First-principles data

Compound, Symmetry, System, measured, Theory, Remark, Result
AgZn2GaTe4, I-42m, -, -, r2SCAN+rVV10 and r2SCAN, -, strongest Raman line 132 cm-1; strongest Raman line percent of area 36; strongest Raman line efficiency 2400 ×10⁻⁹ per cm per sr; total Raman efficiency 6600 ×10⁻⁹ per cm per sr; mean electronic permittivity 8.77
Cd7 Mg8 P32 Pb1 Sn16, "P-4, #81", -, -, HSEsol, -, volume 24.9 Å³/atom
AgNbO3/CaSnO3 on KTa0.25Nb0.75O3(001), -, -, -, a dielectric-dependent hybrid+SOC, -, hole barrier from the first layer into the second 1.51 eV; calculated first layer's gap 2.24 eV; calculated second layer's gap 4.80 eV
In1 La2 Mn1 S5, "Cmc21, #36", -, -, DFT-r2SCAN, -, states at the Fermi level 0.29 per eV per atom
Co3 Ga16 Sm4, "P4/mmm, #123", -, -, DFT-r2SCAN, -, reflectance (450 nm) 57 %; reflectance (550 nm) 57 %; reflectance (633 nm) 58 %; reflectance (650 nm) 58 %
As2 Ce1 Sr1, "P63/mmc, #194", -, -, r2SCAN+rVV10, -, "electrons per atom (filled shells, Ce 5d) 2.3; electrons per atom (filled shells, Ce 4f) 1.0; band centre from the valence band top (filled shells, Ce 4f) -0.51 eV; electrons per atom (filled shells, As 4s) 1.6; band centre from the valence band top (filled shells, As 4s) -9.33 eV; electrons per atom (filled shells, As 4p) 4.0"
B2 Lu2 Na2 O10 Te1, "P21/c, #14", -, -, DFT-r2SCAN, -, calculated least direct gap 3.88 eV; calculated band gap with spin-orbit coupling 3.77 eV
FeCoRh6, P4/mmm, -, -, DFT-r2SCAN, -, "electrons per atom (filled shells, Fe 3d) 6.4; band centre from the Fermi level (filled shells, Fe 3d) -3.54 eV; electrons per atom (filled shells, Co 3d) 7.5; band centre from the Fermi level (filled shells, Co 3d) -3.12 eV; electrons per atom (filled shells, Rh 4d) 8.2; band centre from the Fermi level (filled shells, Rh 4d) -2.88 eV"
ordered BeSe0.8S0.2, "I-4, #82", temperature: 300, -, r2SCAN+rVV10, -, lattice thermal conductivity along c at 300 K by the Boltzmann equation in r2SCAN 57.80 W/(m K); rise in the lattice thermal conductivity in r2SCAN with dispersion forces at 300 K with one isotope of each element 40.7 %
C12H18ClIrO, "P-1, #2", -, -, r2SCAN+rVV10, -, mean Bader basin volume (Ir) 17.0 Å³; mean Bader basin volume (H) 6.8 Å³; mean Bader basin volume (C) 9.7 Å³; mean Bader basin volume (O) 20.6 Å³; mean Bader basin volume (Cl) 30.9 Å³
Au2 Zn9 Zr3, "Immm, #71", -, -, DFT-r2SCAN, -, states at the Fermi level per eV per atom of its element (Zr 4d) 1.11; states at the Fermi level per eV per atom of its element (Au 5d) 0.078; states at the Fermi level per eV per atom of its element (Zn 3d) 0.012
CrVTe4, Pnma, -, -, r2SCAN+rVV10, -, formation energy -0.44 eV/atom
orthorhombic PtF4(100) on a tetragonal SnF4(001) substrate, -, -, -, r2SCAN+rVV10 with HSE06 band edges, -, valence offset (film less substrate) 2.34 eV; conduction offset (film less substrate) 0.104 eV
Ga6 Hf1 Sc5, "Immm, #71", -, -, DFT-r2SCAN, -, reflectance (450 nm) 56 %; reflectance (550 nm) 58 %; reflectance (633 nm) 60 %; reflectance (650 nm) 60 %
Bi6 Ti6 Zr1, "P6/mmm, #191", -, -, DFT-r2SCAN, -, "electrons per atom (filled shells, Zr 4d) 3.2; band centre from the Fermi level (filled shells, Zr 4d) -2.07 eV; electrons per atom (filled shells, Ti 3d) 3.1; band centre from the Fermi level (filled shells, Ti 3d) -1.71 eV; electrons per atom (filled shells, Bi 6s) 1.7; band centre from the Fermi level (filled shells, Bi 6s) -11.85 eV"
Ba3 O4 Sn1, "Pmn21, #31", -, -, DFT-r2SCAN, -, spontaneous polarisation 27.4 μC/cm²; switching barrier upper bound 71.4 meV/atom; polar well depth upper bound 71.4 meV/atom; ideal switching field upper bound 33.8 MV/cm; non-polar reference's energy above the crystal 71.4 meV/atom
τ4-FeAl3Si2, "Pbcn, #60", single niobium impurity atom, -, DFT-r2SCAN, it replaces Al; with a chemical potential of -0.04 eV for the replaced atom, heat of solution from its element 0.17 eV
C4H3O2N2I, "P21, #4", -, -, r2SCAN+rVV10, -, nearest neighbours (H–N) 1.02 Å; nearest neighbours (C–H) 1.08 Å; nearest neighbours (C–O) 1.23 Å; nearest neighbours (C–C) 1.36 Å; nearest neighbours (C–I) 2.07 Å
FeCr2Te4, C2/m, -, -, r2SCAN+SOC, -, spin magnetisation 0.66 T
Sr2CoIn2O6, C2/m, -, -, DFT-HSE06, -, magnetic moment 0.27 μB/atom
Mg1 O7 S2, "P-1, #2", "Sb-for-Mg substitution (site 1 of 2), doped with 25% antimony", -, DFT (LDA), -, net spin moment of the cell 1 μB; largest spin moment on one atom 0.392 μB
H4 Na1 O8 P1 S1, "P21, #4", -, -, r2SCAN+rVV10, -, energy above hull 0.0 meV/atom; cohesive energy 4.31 eV/atom; density 2.36 g/cm³
Al3 As1 In1 Sb3, "R3m, #160", constrained to the InAl3PSb3 lattice, -, SCAN, -, calculated band gap 0.76 eV
Ba2 Zn1, "I4/mmm, #139", -, -, r2SCAN+rVV10, -, unscreened plasma energy of free electrons 3.59 eV; least unscreened plasma energy over polarisations 3.10 eV; lowest plasmon 7.58 eV; plasmonic quality −ε1/ε2 at 633 nm 0.69; sunlight absorbed by an opaque piece 43 %; daylight through a 10 nm film 46 %
Cs1 Na1 Te2 Zn1, "C2/c, #15", -, -, r2SCAN+rVV10, -, density 4.41 g/cm³; energy above competing phases 23 meV/atom; cohesive energy 2.68 eV/atom
O12 P4 Sb1, "P21, #4", -, -, DFT-r2SCAN, -, field gradient Vzz (Sb) -4.79 ×10²¹ V/m²; field gradient's asymmetry (Sb) 0.79; quadrupole coupling size (Sb) 62.9 MHz; highest NQR line (Sb) 17.2 MHz
gamma-Ca2SiO4, "Pnma, #62", -, "density 2.965 g/cm³ (γ, 298 K); Ca2SiO4 (P21/c): bulk modulus 103 GPa (powder); Ca2SiO4 (phase not stated): Young's modulus 140 GPa", DFT-r2SCAN, -, shear modulus 52.9 GPa; Young's modulus 135 GPa; Poisson ratio 0.27; density 2.98 g/cm³; hydrostatic bulk modulus 97.4 GPa; universal anisotropy index 0.26
Sc2WRu5B2, P4/mbm, -, -, DFT-r2SCAN, -, mean interband ε2 from 800 to 2500 nm 23
Sr3Au4Zn2In2, P-3m1, -, -, DFT-r2SCAN, -, quadrupole coupling size (In) 13.8 MHz; highest NQR line (In) 2.31 MHz
YPd2Ge, Pnma, -, -, DFT-r2SCAN, -, elastic constant (C11) 174 GPa; elastic constant (C12) 103 GPa; elastic constant (C13) 101 GPa; elastic constant (C22) 216 GPa; elastic constant (C23) 90.8 GPa; elastic constant (C33) 171 GPa
Ba1 Fe2 O6 Sr1, "P4/mmm, #123", -, -, PET-OMat-S (machine-learned potential), -, volume 12.5 Å³/atom
Cu2 S3 Sn1, "Cc, #9", -, "formation enthalpy -263.8 kJ/mol (powder, measured enthalpy of 2CuS + SnS reaction)", optB86b-vdW, -, formation energy -0.36 eV/atom